CaInI<sub>3</sub> [#63] by a hybrid's calculation of manganese's light (HSE06 ΔSCF on r2SCAN+U's structure, scaled to measurement) -> energy of Mn²⁺'s emission 1.962 eV